Computed values

We ran r²SCAN with HSE06 band edges on an oxygen interstitial in scrutinyite-type SnO₂ (in the growth that favours it most) and found that its formation energy (charge +3, Fermi level at VBM) is 1.74 eV, its formation energy (charge +2, Fermi level at VBM) is 1.62 eV, its formation energy (charge +1, Fermi level at VBM) is 2.60 eV, its formation energy (charge 0, Fermi level at VBM) is 4.01 eV, its formation energy (charge -1, Fermi level at VBM) is 7.51 eV and its formation energy (charge -2, Fermi level at VBM) is 10.93 eV.

We ran DFT-r2SCAN on rhombohedral YRh₄CuSn₂ (space group R3̄m) and found that its plasma frequency is 3.66 eV, its √⟨v_F²⟩ is 5.00 ×10⁵ m/s, its product of resistivity and mean free path is 19.3 ×10⁻¹⁶ Ω m², its min. plasma freq. is 2.50 eV, its maximum plasma frequency is 4.12 eV and its product of bulk resistivity and mean free path (ρ0λ) along the optimal axis is 15.5 ×10⁻¹⁶ Ω m².

We ran DFT-r2SCAN on hexagonal TaAu₃ (space group P6̄m2) and found that its imaginary part of the interband dielectric function at 3 eV is 8.7 and its imaginary part of the interband dielectric function at 5 eV is 7.7.

We ran DFT-r2SCAN on MnAlW2O8 (space group P-1) and found that its magnetic ordering temperature in the mean-field approximation is 291 K, its ΘCW is -73 K, its magnon bandwidth W is 270 meV and its maximum spin-wave velocity is 7.9 km/s.

When rhombohedral NiCO₃ (space group R3̄c) (at 600 K) is calculated with r²SCAN+U, the 50% thermal conductivity accumulation frequency is 118 cm^-1 and the 90% thermal conductivity accumulation frequency is 259 cm^-1.

We ran r²SCAN+rVV10 on monoclinic NaBaSbS₃ (space group P2₁/c) and found that its convex hull distance ΔE_hull is 0.0 meV per atom, its atomisation energy per atom is 3.95 eV/atom, its mass density is 3.88 g cm⁻³ and its formation energy E_f calculated with spin–orbit coupling (SOC) is -1.379 eV/atom.

We ran r²SCAN+rVV10 on cubic NaAg₃TiSe₄ (space group P4̄3m) and found that its bulk elastic modulus is 35 GPa.

When Mn2Fe2Ni2GaAl (space group P-4m2) is calculated with DFT-r2SCAN, the imaginary part of the interband dielectric function at 0.5 eV is 68, the imaginary part of the interband dielectric function at 0.75 eV is 44, the imaginary part of the interband dielectric function at 1 eV is 35, the imaginary part of the interband dielectric function at 1.25 eV is 24, the imaginary part of the interband dielectric function at 1.5 eV is 23 and the imaginary part of the interband dielectric function at 2 eV is 19.

We ran r²SCAN+U on Na2NiPuO6 (space group P21/c) and found that its electron effective mass is 7.00 mₑ.

We ran DFT-r2SCAN on tetragonal SrAg₂Si₂ (space group I4/mmm) (-2% biaxial strain in the (001) plane) and found that its unit-cell parameter a is 4.302 Å, its cell length c is 10.65 Å, its mass density is 6.059 g cm⁻³, its avg. NN distance rNN is 2.630 Å, its minimum first-shell distance around Ag is 2.622 Å and its maximum distance from Ag to its first-shell neighbors is 2.622 Å. As measured, unstrained SrAg2Si2 (I4/mmm) has a = 4.38, c = 10.48 Å. As measured, unstrained SrAg2Si2 (ThCr2Si2 type, I4/mmm) has a density of 5.94 g/cm³ (X-ray density, X-ray diffraction).

We ran DFT-r2SCAN on La8Ge5Si (space group I-4) and found that its elastic shear modulus is 30.4 GPa, its E-modulus is 76.3 GPa, its Poisson coefficient is 0.25, its mass density is 6.03 g cm⁻³, its bulk modulus is 51.7 GPa and its A^U is 0.15.

We ran DFT-HSE06 on rhombohedral Al₂Te₃ (space group R3̄c) and found that its computed minimum vertical gap between the valence and conduction bands is 0.89 eV. Experimentally, Al2Te3 (wurtzite, P63mc) has an optical gap of 2.2 eV (300 K).